Computed values

GePb2Si2C4Sn (No. 1)
functional: OFR2
volume: 16.2 Å³ per atom

samarium triformate (No. 160)
functional: DFT-r2SCAN
volume: 9.8 Å³ per atom
expt.: volume 9.81 Å³/atom (293 K, diffraction)

MgB (No. 166)
functional: r2SCAN+rVV10
volume: 12.6 Å³ per atom

Ti4InC2 (No. 166)
functional: DFT-r2SCAN
volume: 14.2 Å³ per atom

BaMg2Ag4 (No. 139)
functional: DFT-r2SCAN
volume: 22.4 Å³ per atom

CuZn2WO6 (No. 14)
functional: DFT-r2SCAN
volume: 10.6 Å³ per atom

C8H6BrN3O2 (No. 2), -1.2% biaxial strain in the (001) plane
functional: r2SCAN+D3(BJ)
volume: 10.5 Å³ per atom
expt.: unstrained C8H6BrN3O2 (P-1): volume 11.27 Å³/atom (298 K, diffraction)

C12H14Cl2N2O2 (No. 15)
functional: r2SCAN+rVV10
volume: 9.8 Å³ per atom